Computed values

Compound	Symmetry	Case	Method	Remark	Result	expt.
tin tungsten molybdenum sulfide (SnWMoS$_6$)	-	neutral S-site vacancy (next to 1 Mo and 2 Sn) in a sheet, calculated in a cell of 27 atoms	r2SCAN	doubtful: the moment doesn't fit the electron count, so bands are partly filled on this k-mesh	calculated E$_{LUMO}$ − E$_{HOMO}$ 0.000 eV	-
sodium iron chloride (Na$_2$FeCl$_4$)	Pbam, orthorhombic	-	r²SCAN+U	-	average Bader volume per Na atom 9.5 Å^3; average Bader volume per Fe atom 11.3 Å^3; average Bader volume per Cl atom 30.5 Å^3	-
As1 O1 Pt1 Sr4	I4mm, tetragonal	-	r²SCAN+rVV10	-	O quadrupolar coupling constant C$_Q$ (absolute value) 2.47 MHz; highest ν$_{NQR}$(O) 0.740 MHz	-
Zr-Nb-Zn compound Zr$_3$NbZn$_2$	Cmmm, orthorhombic	-	r2SCAN	-	lightness (L*) 79; CIELAB a* -2; CIELAB yellow-blue coordinate b* -1; chroma (C*$_{ab}$) 2	-
Ag2 O8 P2 V1 (100)	P2$_1$/c, monoclinic	terminated by O (out of AgO), with Ag (out of AgO) and OP beneath	r²SCAN+U	-	outward displacement of the outermost O atoms relative to the slab centre -0.03 Å	-
MnIn	P4/mmm	-	r2SCAN	-	volume per atom 18.6 Å^3/atom	-
barium iron scandium oxide (Ba$_2$FeScO$_5$)	P2$_1$/m, monoclinic	-	r²SCAN+U	-	G 43.3 GPa; elastic modulus 113 GPa; Poisson's ratio (μ) 0.31; density 5.43 g/cc; K 91.8 GPa; universal elastic anisotropy (A$_U$) 2.4	-
Zn3GaAlN4	Cc	Ge substituting for Al, 16.7% Ge	r²SCAN+D3(BJ)	-	calculated maximum gap around the Fermi energy 1.064 eV; calculated E$_{LUMO}$ − E$_{HOMO}$ 0.000 eV	-
copper gallium selenide (Cu$_3$GaSe$_4$)	I-42m, tetragonal	-	r2SCAN	-	⟨ε$_2$^inter⟩ (800–2500 nm) 11	-
Y3Zn9Al2	C2/m	-	r2SCAN	-	length of lattice vector a 13.29 Å; b-axis length 9.319 Å; c-axis lattice parameter 4.222 Å	-
holmium cadmium germanide (Ho$_2$CdGe$_2$)	P4/mbm, tetragonal	(001) slab, terminated by 2 Ho, with CdGe$_2$ beneath	r2SCAN	-	electron work function 3.63 eV	-
γ′-GaSe	-	-	r²SCAN+rVV10	-	compression modulus 32 GPa	GaSe (P-6m2): bulk modulus = 35.5 GPa (synchrotron X-ray diffraction in a diamond anvil cell)